Compound  Symmetry  Method  Remark  ΔEf [eV atom⁻¹]  experiment
monoclinic Gd2O3  C2/m  r2SCAN  -  -3.7  formation enthalpy -1820 kJ/mol, or -3.772 eV/atom (powder, 298.15 K, assessed combustion calorimetry)
Cs4NaNBr2  R-3m, #166  MACE-MPA-0 (machine-learned potential)  -  -0.6  -
Mg4BeSe3Te2  Imm2, #44  HSE06  doubtful: it includes the strain energy of another functional's geometry  -1.1  -
Al4CdAs4Se  I-4, #82  HSE06+D3  -  -0.5  -
Al3Hf6CN2  C2/m, #12  PBEsol  -  -1.0  -
Ga3AlPt4Ge4  P-43m, #215  AM05  -  -0.5  -
Zn6Ag5Mg  Immm, #71  r2SCAN  -  0.0  -
Sn2P2O12S  Cc, #9  r2SCAN  -  -2.0  -
Ca2ZnAuN  P4/mmm  HSE06  -  -0.5  -
Co2TaP2  P-3m1, #164  AM05  -  -0.8  -
Sr2Ca2Cd2P2BiSb  Cm  HSE06  -  -1.0  -
Yb2O2Te  P-3m1  r2SCAN  -  -2.8  -